{"compound": "C8H10N2", "space_group": "P21/c", "method": "r2SCAN+D3(BJ)", "directionally averaged hole effective mass (harmonic mean) [mₑ]": 1.645}
{"compound": "perovskite NaOsO3", "system": "T = 600 K", "method": "r2SCAN", "cutoff frequency for 50% of the phonon heat transport in 100 nm grains [1/cm]": 94, "cutoff frequency for 90% of the phonon heat transport in 100 nm grains [1/cm]": 303}
{"compound": "NaAuO2", "space_group": "Cmcm", "method": "r2SCAN with spin–orbit coupling", "intrinsic conductivity normalised by the relaxation time τ at 900 K [×10¹⁸ per Ω m s]": 0.0012}
{"compound": "Sn3Ge8C", "space_group": "P3m1", "method": "MACE-MPA-0 (machine-learned potential)", "lowest ω_opt(Γ) (< 0 if imaginary) [1/cm]": 28.95}
{"compound": "SrEr2S4", "space_group": "Pnma", "method": "r2SCAN", "minimum erbium–sulfur bond distance d_min [Å]": 2.66, "minimum strontium–sulfur bond distance d_min [Å]": 3.07}
{"compound": "MnFe3Co", "space_group": "Imm2", "system": "(100) slab, 4.8 Å thick", "method": "HISS", "calculated bandgap [eV]": 0.00}
{"compound": "Sc3MgRh", "space_group": "C2/m", "method": "r2SCAN", "number of interstitial electrons per formula unit": 0.13}
{"compound": "MnFe6Al3", "space_group": "P2_1/m", "method": "r2SCAN", "magnetic moment [μB per atom]": 1.78}
{"compound": "Cs2BeTe2", "space_group": "Ibam", "method": "r2SCAN+rVV10", "F_vib(50 K) [meV/atom]": 22, "F_vib(100 K) [meV/atom]": 13, "F_vib(200 K) [meV/atom]": -19, "F_vib(298 K) [meV/atom]": -62, "F_vib(600 K) [meV/atom]": -236, "F_vib(1000 K) [meV/atom]": -526}
{"compound": "AgPO3", "space_group": "P2_1/c", "method": "HSE06", "calculated smallest valence-to-conduction band separation at the same k-point [eV]": 3.84, "calculated E_gap with SO coupling [eV]": 3.77}
{"compound": "YOF", "space_group": "Fddd", "system": "CB electrons", "method": "r2SCAN with spin–orbit coupling", "thermoelectric power at 600 K and a carrier density of 1e+18 cm⁻³ [μV/K]": -512, "thermoelectric power at 600 K and a carrier density of 1e+19 cm⁻³ [μV/K]": -316, "thermoelectric power at 600 K and a carrier density of 1e+20 cm⁻³ [μV/K]": -138}
{"compound": "Sr3Ag4Sn4", "space_group": "Immm", "method": "r2SCAN", "L*": 76, "CIELAB red-green coordinate a*": 8, "CIELAB yellow-blue coordinate b*": 7, "chroma (C*ab)": 10}
{"compound": "RhSbBr6", "space_group": "C2", "method": "r2SCAN+rVV10", "E_hull [meV/atom]": 39, "cohesive energy [eV per atom]": 2.76, "ρ_calc [g/cm3]": 4.88, "ΔEf with SOC [eV per atom]": -0.567}
{"compound": "K4CdPu3O12", "space_group": "Im-3m", "method": "r2SCAN+U", "magnetic moment [μB per atom]": 0.30}
{"compound": "HgGeSe", "space_group": "P3m1", "method": "r2SCAN+rVV10", "Vzz at the Ge nucleus [×10²¹ V/m²]": -7.15, "germanium electric field gradient (EFG) asymmetry parameter": 0.00, "magnitude of the Ge quadrupole coupling constant [MHz]": 33.9, "highest Ge NQR frequency [MHz]": 5.65, "Vzz at the Se nucleus [×10²¹ V/m²]": -3.49, "selenium electric field gradient (EFG) asymmetry parameter": 0.00}
{"compound": "Co2CrTe6", "space_group": "R3", "method": "r2SCAN", "rigidity modulus [GPa]": 25.3, "E-modulus [GPa]": 65.9, "Poisson's ratio ν": 0.31, "ρ_calc [g/cm3]": 7.40, "modulus of hydrostatic compression [GPa]": 55.7}
{"compound": "BaSrAgSb", "space_group": "F-43m", "method": "r2SCAN+rVV10", "root-mean-square displacement of Ba along one axis at 298 K [Å]": 0.118, "root-mean-square displacement of Sr along one axis at 298 K [Å]": 0.124, "root-mean-square displacement of Ag along one axis at 298 K [Å]": 0.172, "root-mean-square displacement of Sb along one axis at 298 K [Å]": 0.114}
{"compound": "C26H36N2O6P2", "space_group": "P-1", "method": "r2SCAN+rVV10", "electron band mass [mₑ]": 11.00}
{"compound": "γ-Mg2GeO4", "system": "uniaxially strained by +3% along [001], zero transverse strain", "method": "HSE06", "remark": "without LO-TO splitting", "highest phonon wavenumber at q = 0 (without LO–TO splitting) [1/cm]": 757, "experiment": "unstrained Mg2GeO4 (Fd-3m): highest zone-centre phonon 777 cm⁻¹ (powder, Raman)"}
{"compound": "In2MoO4(TeO3)2", "space_group": "P2_1/c", "system": "Te-on-Mo antisite (TeMo), in the growth environment that most promotes this defect", "method": "r2SCAN+rVV10 with HSE06 band edges", "remark": "further charges may be stable", "formation energy (EF = Eg/2) [eV]": 1.36}
{"compound": "ScGaAl2O6", "space_group": "Pna2_1", "method": "r2SCAN", "calculated bandgap [eV]": 5.17}
{"compound": "Zr4Fe2Ga5", "space_group": "P2/m", "method": "r2SCAN with spin–orbit coupling", "magneto-crystalline anisotropy energy density K_MCA [MJ/m³]": 0.23, "magnetic anisotropy energy (MAE) [meV per magnetic atom]": 0.14, "spin contribution to the magnetization [T]": 0.17}
{"compound": "Pd6Se", "space_group": "P4/mmm", "system": "face: (0 0 1)", "method": "r2SCAN", "surface energy of the most stable (001) termination [J m⁻²]": 0.27, "(001) work function for the energetically most favorable termination [eV]": 4.80}
{"compound": "Sc3FePd2", "space_group": "P4/mmm", "method": "r2SCAN", "L*": 75, "CIELAB red-green coordinate a*": 4, "CIELAB yellow-blue coordinate b*": 9, "chroma (C*ab)": 10}